DFT results

Q: What does r2SCAN give for Na2YScO4 (space group P2/m)?
A: The Sc–O nearest-neighbor distance is 2.14 angstrom, the Y–O nearest-neighbor distance is 2.25 angstrom and the Na–O nearest-neighbor distance is 2.43 angstrom.

Q: What does r²SCAN+rVV10 give for orthorhombic Na₅NbS₄Cl₂ (space group Amm2, #38)?
A: The average electron effective mass is 1.60 mₑ.

Task: estimate the r2SCAN result for tetragonal Zr₅Ru₄Cu (space group P4/mmm, #123).
Answer: absorption cross section per particle volume (C_abs/V) for a small sphere immersed in water, 400 to 700 nm 12 μm²/μm³ and absorption cross section per particle volume (C_abs/V) for a small sphere immersed in water, 700 to 1350 nm 4.6 μm²/μm³

Task: estimate the HSE06 result for Ag2TeO3 (space group P21/c).
Answer: V/N 16.1 A^3/atom
As measured, Ag2TeO3 (P21/c) has a volume of 15.13 Å³/atom (diffraction).

Task: estimate the r2SCAN result for rhombohedral V₂IrN (space group R3m, #160).
Answer: modulus of rigidity 153 GPa, tensile modulus 394 GPa, Poisson coefficient 0.28, crystal density 11.4 g/cc, B 304 GPa and universal elastic anisotropy index 0.26

Task: estimate the r2SCAN result for hexagonal La₃BeInS₇ (space group P6₃, #173).
Answer: hole Fröhlich coupling constant 2.16, binding energy of the hole polaron 76 meV and average ħω_LO 34 meV

Task: estimate the SOGGA11 result for Fe6InPb5 (space group Imm2).
Answer: magnetic moment 1.08 μB per atom

Task: estimate the a dielectric-dependent hybrid+SOC result for β-In0.25Ga1.75O3/β-Al0.5In0.5GaO3 on β-In0.25Ga1.75O3(010).
Answer: conduction band offset of the second layer with respect to the first layer 0.157 eV, computed Eg(first layer) 4.75 eV and computed Eg(second layer) 4.69 eV

Q: What does r²SCAN+rVV10 give for SrAg2SeS (space group I4cm)?
A: The V/N is 25.2 A^3/atom.

Q: What does HSE06+SOC give for hole transport in tetragonal BaSrCu₂S₂F₂ (space group P4mm, #99)?
A: The Seebeck coefficient S at T = 600 K and doping concentration 1e+18 cm⁻³ is 701 μV/K, the Seebeck coefficient S at T = 600 K and doping concentration 1e+19 cm⁻³ is 502 μV/K, the Seebeck coefficient S at T = 600 K and doping concentration 1e+20 cm⁻³ is 304 μV/K and the Seebeck coefficient S at T = 600 K and doping concentration 1e+21 cm⁻³ is 110 μV/K.

Q: What does r2SCAN give for tetragonal Ca₂AuGa₃Al₄ (space group P-4m2, #115)?
A: The modulus of rigidity is 35.0 GPa, the tensile modulus is 90.1 GPa, the Poisson coefficient is 0.29, the crystal density is 4.97 g/cc, the B is 69.4 GPa and the universal elastic anisotropy index is 0.33.

Q: What does r2SCAN give for MnNiRhGe (space group I-4m2)?
A: The CIELAB lightness L* is 76, the CIELAB a* (+ red, − green) is -1, the colour coordinate b* is 1 and the CIE 1976 a,b chroma is 2.